Calculated properties

crystal	symmetry	system	experiment	theory	remark	result
Ge2N2O	Cm	-	-	DFT-HSE06	-	lattice constant a 5.789 angstrom; lattice parameter b 9.354 angstrom; c 5.132 angstrom
Ruddlesden–Popper TiLaNaO4	-	-	a = 3.76, c = 12.95 Å (tetragonal, X-ray diffraction)	DFT-r2SCAN	-	lattice constant a 3.756 angstrom; c 13.12 angstrom; D_calc 4.911 g cm⁻³; mean nearest-neighbor separation 2.055 angstrom
tetragonal scheelite VBiO4	I41/a	-	a = 5.147, c = 11.722 Å (tetragonal scheelite type)	DFT (LDA)	-	lattice constant a 5.063 angstrom; c 11.433 angstrom
InAl5P4As2	Pm	-	-	DFT-r2SCAN	-	lattice constant a 6.871 angstrom; lattice parameter b 3.966 angstrom; c 9.711 angstrom
MgZn4S3Te2	R3m	-	-	DFT-r2SCAN	-	lattice constant a 4.042 angstrom; c 50.41 angstrom; D_calc 4.450 g cm⁻³; mean nearest-neighbor separation 2.428 angstrom
monoclinic ICl	P21/c	-	-	revPBE+D3	-	lattice constant a 11.732 angstrom; lattice parameter b 4.293 angstrom; c 11.795 angstrom; beta 116.95 degrees
rhombohedral V7Nb6	R-3m	-	-	DFT-r2SCAN	-	lattice constant a 5.048 angstrom; c 27.79 angstrom; D_calc 7.425 g cm⁻³; mean nearest-neighbor separation 2.632 angstrom
alpha-SnS	-	under 2 GPa pressure	SnS (Pnma): a = 11.32, b = 4.05, c = 4.242 Å (diffraction, on the paper's own axes); SnS (herzenbergite, Pnma) at ambient pressure: density = 5.22 g/cm³	DFT-r2SCAN	-	lattice constant a 11.08 angstrom; lattice parameter b 3.945 angstrom; c 4.375 angstrom; D_calc 5.236 g cm⁻³; mean nearest-neighbor separation 2.628 angstrom; distance from tin to the closest atom in its first coordination shell 2.628 angstrom
monoclinic Pt2SnZrSe8	P2/m	-	-	r²SCAN+rVV10	-	lattice constant a 5.979 angstrom; lattice parameter b 3.776 angstrom; c 12.67 angstrom; D_calc 7.151 g cm⁻³; mean nearest-neighbor separation 2.563 angstrom
D022 Al3Ta	I4/mmm	-	a = 3.841, c = 8.54 Å (293 K, diffraction)	rVV10	-	lattice constant a 3.862 angstrom; c 8.582 angstrom
1T-TiS2	-	-	a = 3.405, c = 5.699 Å (1T), density = 3.22 g/cm³ (293 K)	r²SCAN+D3(BJ)	-	lattice constant a 3.403 angstrom; c 5.685 angstrom; D_calc 3.261 g cm⁻³; mean nearest-neighbor separation 2.416 angstrom; distance from sulfur to the closest atom in its first coordination shell 2.416 angstrom; longest S bond length in the first coordination shell 2.416 angstrom
orthorhombic CTe2	Pbcn	biaxially strained by +1.6% in the (001) plane	-	HSE06+D3	-	lattice constant a 6.734 angstrom; lattice parameter b 8.708 angstrom; c 8.071 angstrom; D_calc 3.750 g cm⁻³; mean nearest-neighbor separation 1.895 angstrom; distance from carbon to the closest atom in its first coordination shell 1.895 angstrom
PbSb2O6-type CaSb2O6	P-31m	-	a = 5.241, c = 5.022 Å	DFT-PBEsol	-	lattice constant a 5.277 angstrom; c 5.020 angstrom; D_calc 5.206 g cm⁻³; mean nearest-neighbor separation 2.051 angstrom; distance from antimony to the closest atom in its first coordination shell 2.008 angstrom; longest Sb bond length in the first coordination shell 2.008 angstrom
wurtzite-stannite ZnCu2SiSe4	-	antimony replacing copper, 1/8 substitution	-	DFT-r2SCAN	-	lattice constant a 7.749 angstrom; lattice parameter b 6.934 angstrom; c 6.556 angstrom; volume change per atom 4.201 %
chalcopyrite InLiTe2	-	-	a = 6.398, c = 12.46 Å	revPBE+D3	-	lattice constant a 6.317 angstrom; c 12.567 angstrom
palmierite-type V2Ba3O8	-	under 8 GPa pressure	V2Ba3O8 (hexagonal, R-3m) at ambient pressure: density = 5.14 g/cm³ (298 K); V2Ba3O8 (R-3m) at ambient pressure: a = 5.791, c = 21.321 Å (diffraction)	DFT-r2SCAN	-	lattice constant a 5.595 angstrom; c 21.02 angstrom; D_calc 5.610 g cm⁻³; mean nearest-neighbor separation 1.906 angstrom; distance from barium to the closest atom in its first coordination shell 2.557 angstrom; longest Ba bond length in the first coordination shell 2.854 angstrom
TaGe	Fdd2	-	-	DFT-r2SCAN	-	lattice constant a 4.885 angstrom; lattice parameter b 4.886 angstrom; c 11.93 angstrom; D_calc 11.83 g cm⁻³; mean nearest-neighbor separation 2.611 angstrom; average distance from Ge to its 6 nearest neighbors 2.636 angstrom
monoclinic PbGe	C2/m	under 2 GPa pressure	-	DFT-r2SCAN	-	lattice constant a 14.51 angstrom; lattice parameter b 4.422 angstrom; c 7.682 angstrom; D_calc 7.646 g cm⁻³; mean nearest-neighbor separation 2.575 angstrom; average Pb-site bond length (4 nearest neighbors) 2.805 angstrom
Ru4Pt3	I4/mmm	-	-	DFT-r2SCAN	-	lattice constant a 2.711 angstrom; c 27.26 angstrom; D_calc 16.40 g cm⁻³; mean nearest-neighbor separation 2.644 angstrom
trigonal Mo2SSeTe2	P3m1	-	-	r²SCAN+rVV10	-	lattice constant a 3.388 angstrom; c 26.87 angstrom; D_calc 6.940 g cm⁻³; mean nearest-neighbor separation 2.561 angstrom
2H graphite (C)	-	-	a = 2.461, c = 6.709 Å (graphite, hP4, 298 K)	PBE+D3	-	lattice constant a 2.465 angstrom; c 6.742 angstrom
monoclinic SnSr2S3	C2/c	-	-	DFT-r2SCAN	-	lattice constant a 13.40 angstrom; lattice parameter b 6.033 angstrom; c 8.462 angstrom; D_calc 3.992 g cm⁻³; mean nearest-neighbor separation 2.864 angstrom; β (conventional cell) 108.4 degrees
tetragonal In5CoLa	P4/mmm	zirconium replacing lanthanum, 1/4 substitution	-	DFT-r2SCAN	-	lattice constant a 4.587 angstrom; c 7.574 angstrom; average distance from the dopant site to its 12 nearest neighbors 3.202 angstrom; volume change per atom -2.857 %
triclinic La6As2P3S	P-1	selenium replacing phosphorus (site 2 of 2), 1/9 substitution	-	DFT-r2SCAN	-	lattice constant a 4.305 angstrom; lattice parameter b 8.611 angstrom; c 9.622 angstrom; average distance from the dopant site to its 6 nearest neighbors 3.093 angstrom; volume change per atom 0.089 %
tetragonal Al3NiPt2	P-4m2	gallium replacing platinum, 1/8 substitution	-	DFT-r2SCAN	-	lattice constant a 4.094 angstrom; c 5.914 angstrom; average distance from the dopant site to its 8 nearest neighbors 2.546 angstrom; volume change per atom 0.362 %
tetragonal LaOBr	P4/nmm	-	a = 4.14, c = 7.36 Å (PbFCl type)	B3LYP	it relaxed far from the starting structure	lattice constant a 4.110 angstrom; c 12.106 angstrom
ilmenite-type MgSiO3	-	-	a = 4.744, c = 13.566 Å (akimotoite, 298 K)	RPBE	-	lattice constant a 4.818 angstrom; c 13.869 angstrom
monoclinic EuKSiS4	P21	-	-	optB88-vdW	-	lattice constant a 6.556 angstrom; lattice parameter b 6.569 angstrom; c 8.567 angstrom; beta 108.04 degrees
titanite-type TaAlCaO5	-	-	a = 6.676, b = 8.955, c = 7.349 Å (powder X-ray diffraction, on the paper's own axes)	DFT-r2SCAN	-	lattice constant a 6.720 angstrom; lattice parameter b 8.938 angstrom; c 7.368 angstrom; D_calc 5.406 g cm⁻³; mean nearest-neighbor separation 1.876 angstrom; β (conventional cell) 114.4 degrees
triclinic Al3GaIn2Sb6	P1	-	-	DFT-r2SCAN	-	lattice constant a 6.295 angstrom; lattice parameter b 7.698 angstrom; c 8.889 angstrom
FePt3	P4/mmm	Mg substituting for Pt (site 2 of 2), 1 in 24	-	DFT-r2SCAN	-	lattice constant a 3.913 angstrom; c 3.832 angstrom; average distance from the dopant site to its 12 nearest neighbors 2.747 angstrom; volume change per atom 0.105 %
B-type Sc2O3	C2/m	Sn substituting for Sc (site 3 of 3), 1 in 12	-	DFT-r2SCAN	-	lattice constant a 13.28 angstrom; lattice parameter b 3.202 angstrom; c 8.019 angstrom; average distance from the dopant site to its 6 nearest neighbors 2.087 angstrom; volume change per atom 0.985 %